DFT results

Crystal, Symmetry, Case, Method, Remark, Result, experiment
Ni9Al2Sb, P4/mmm, -, r²SCAN, -, density of states at the Fermi energy including spin-orbit interaction 0.48 per eV per atom, -
Bi6WO12, R-3, -, r²SCAN, -, averaged LO-phonon energy ELO 57 meV, -
C12H13CdCl2N5, P-1, -, r²SCAN+rVV10, -, minimum C–H interatomic distance 1.08 angstrom; minimum N–N interatomic distance 1.30 angstrom; minimum C–N interatomic distance 1.33 angstrom; minimum Cd–N interatomic distance 2.28 angstrom; minimum H–Cl interatomic distance 2.39 angstrom; minimum Cd–Cl interatomic distance 2.47 angstrom, -
Hf3Mn2Ga6, Pmmn, -, r²SCAN + SOC, -, MAE density 1.00 MJ/m³; MCA energy 0.57 meV per magnetic atom, -
Ti4Nb2In, C2/m, -, r²SCAN + SOC, -, mL(In) with the spin axis along [0.01 0 1] -0.003 Bohr magnetons; m_orb(Nb) for M ∥ b -0.006 Bohr magnetons; m_orb(In) for M ∥ b -0.003 Bohr magnetons, -
ZrSe2, R-3m, -, HSE06+D3(BJ), -, calculated smallest direct gap 1.583 eV, ZrSe2 (P-3m1): smallest direct gap = 1.61 eV
TiRuGe, Ima2, "(011) surface, ending in Ti over 2 Ti and, on the other side, ending in Ti over 2 Ge", r²SCAN, -, "average surface energy 2.42 J m⁻²; average of the principal surface stresses (mean of both faces, tension positive) 2.0 N/m", -
BaFCl, P4/nmm, -, DD-PBE0, -, calculated band-gap energy 8.19 eV, -
ZrCl2, P63/mmc, temperature: 300, "Boltzmann equation in PET-MAD, on a structure that the potential relaxed and DFT didn't", -, fractional contribution of the wave-like channel to κph at T = 300 K from the BTE using a machine-learning potential (MLP) 0.00 %; fractional four-phonon scattering rate Γ4/Γ_tot of heat-carrying phonons at 300 K from the Boltzmann transport equation (BTE) using an ML interatomic potential 5.0 %; phonon MFP at 50% of cumulative κL at 300 K from the Boltzmann transport equation with an MLIP 71.9 nm; lattice thermal conductivity along the a axis at 300 K from the Boltzmann transport equation with a machine learning interatomic potential 34.30 W m-1 K-1; lattice thermal conductivity along the b axis at 300 K from the Boltzmann transport equation with a machine-learning potential 34.30 W m-1 K-1; c-axis lattice thermal conductivity at 300 K from the Boltzmann transport equation with a machine-learned potential 0.93 W m-1 K-1, -
MgHfPtPd, F-43m, "neutral Hf-on-Pt antisite (Hf_Pt), 32-atom simulation cell", HSE, -, average DOS within approximately ±0.4 eV of the Fermi level 0.504 states/eV per atom, -
Sn3Ge4C, P3m1, uniaxially strained by -1% along [0001], r²SCAN, -, mean lateral strain ε_lat 0.185 %, -
Tl2BaTiF8, P2/m, -, r²SCAN, -, E above hull 80 meV atom⁻¹; atomisation energy per atom 4.71 eV per atom; volumetric mass density 5.59 g/cm³; formation enthalpy with spin-orbit coupling -3.183 eV per atom, -
RbK2UTe4, P2/m, -, r²SCAN+rVV10 shifted to the HSE06 gap, -, index of refraction at 31° to the a-axis for a wavelength of 589 nm 2.29; principal index of refraction at λ = 589 nm with vibration direction 13° from c 2.72; index of refraction along b at a wavelength of 589 nm 2.46, -
TlHgInI2, P21/m, -, r²SCAN+rVV10, -, In 5s-band center vs. VBM (occupied states) -2.98 eV; occupation n_5p per In atom 1.2; occupation n_5p per I atom 5.2; I 5p-band center vs. VBM (occupied states) -1.99 eV, -
Al2C, P-3m1, -, r²SCAN+rVV10, -, mean atomic volume 14.3 Å³/atom, -
KPrTiO4, P4/nmm, -, r²SCAN, -, mean atomic volume 14.0 Å³/atom, -
BeSiAs2, Pmc21, -, HSE, -, calculated minimum direct band gap 1.54 eV; bandgap calculated with spin–orbit coupling (SOC) 1.12 eV, -
Rb2SnSe2S, P-1, -, r²SCAN+rVV10, -, hole band mass in a direction inclined at 5° to [100] 1.6 m_0; hole eff. mass (9° from ab-plane normal) 4.4 m_0; hole mass 2° off the (010) normal 40 m_0, -
Zn4SnTe5, Imm2, -, r²SCAN, -, volumetric mass density 5.399 g/cm³; mean nearest-neighbour (NN) spacing 2.687 angstrom; lattice parameter along the a axis 4.339 angstrom; cell length b 23.36 angstrom; c lattice constant 6.181 angstrom; average nearest-neighbor distance at the 4-coordinate Zn site 2.662 angstrom, -
Cs2ErGaBr6, P21/c, -, r²SCAN, 4f moments left out, magnetization M 0.00 Bohr magnetons per atom, -
Cu3(AsO4)2, P-1, -, r²SCAN, -, electron effective mass at 4° from the c axis 1.4 m_0; electron effective mass at 26° from the normal to the bc plane 11 m_0; effective electron mass along a direction 32° from [010] 50 m_0, -
CaYIr2Al, Imm2, -, r²SCAN, -, B0 115 GPa, -
Mg2ZnO3, Cmc21, Zn vacancy, r²SCAN with HSE06 band edges, -, no. of unpaired electrons for defect charge -1 1; no. of unpaired electrons for defect charge -2 0.00, -
BeSiAsP, I212121, "O replacing As (O_As), in the growth limit that most favours this defect", r²SCAN with HSE06 band edges, -, defect formation energy with EF halfway between the VBM and CBM 3.17 eV, -
SrMoO4(001) [I41/a] with a PtSn(10-10) [P63/mmc] overlayer, -, -, r²SCAN+rVV10, -, closest atomic contact across the interface 2.29 angstrom; interface dipole potential 0.78 eV, -
TaRh2, C2/m, -, PET-OMat-S (machine-learned potential), -, energy relative to the Pnma phase 8.93 meV atom⁻¹, -
Sr2GdO4, Pbam, "neutral Sr vacancy, Sr-rich", r²SCAN, -, formation enthalpy 8.16 eV, -
film of ZnSi on Al2O3, -, -, r²SCAN, a learned potential made the glass; this method failed a lab check: effective work function on HfO₂, effective workfunction Φ_eff 4.03 eV, -
Sc3Zr3RhTe2, P-62m, -, r²SCAN, -, modulus of elasticity in shear 51.0 GPa; elastic modulus (E) 130 GPa; Poisson ratio 0.27; volumetric mass density 6.43 g/cm³; bulk modulus (K) 95.4 GPa; Ranganathan–Ostoja-Starzewski anisotropy index 0.19, -
PdAg4Au3, C2/m, -, r²SCAN, -, modulus of elasticity in shear 30.0 GPa; elastic modulus (E) 83.6 GPa; Poisson ratio 0.39; volumetric mass density 13.8 g/cm³; bulk modulus (K) 130 GPa; Ranganathan–Ostoja-Starzewski anisotropy index 0.62, -
Cd2Sn2SbP3, C2, "C on P's site, site 2b at 0 0.77 0.5", DD-RSH-CAM, -, acceptor level (0/-) above Ev 0.03 eV; acceptor level (0/-) below Ec 0.76 eV, -
ZrRhCu2, I4/mmm, -, r²SCAN, -, bulk resistivity at room temperature 12.0 uOhm cm, -